* pyrite-type CdS2 (No. 205): G0W0 with spin-orbit coupling calculated electronic band gap 2.42 eV
* SnHgAg2Se4 (No. 82): optB86b-vdW calculated electronic band gap 0.00 eV
* TiCrMgS4 (No. 74): r2SCAN calculated electronic band gap 0.00 eV
* Hg3S2Se (No. 186), (0001) plane strained biaxially by +3%: B1WC calculated electronic band gap 0.00 eV
* Y3Ni4Pb4 (Immm): HSE06 calculated electronic band gap 0.00 eV
* Ga3LiI4 (No. 139): HSE06 calculated electronic band gap 1.65 eV
* InTmPbBr6 (No. 163): HSE06 (remark: 4f levels left out) calculated electronic band gap 3.78 eV
* TiSc16Ge15O56 (No. 166): HSE06 calculated electronic band gap 4.92 eV
* Cu (Fm-3m), no spin: r2SCAN calculated electronic band gap 0.00 eV; vs experiment: Cu (Fm-3m): band gap = 0 eV (a metal, no gap)
* YScO4 (No. 8): HSE06 calculated electronic band gap 5.45 eV
* BaLiN (No. 62): PBEsol calculated electronic band gap 0.51 eV
* MoV4Ta (No. 65): TM calculated electronic band gap 0.00 eV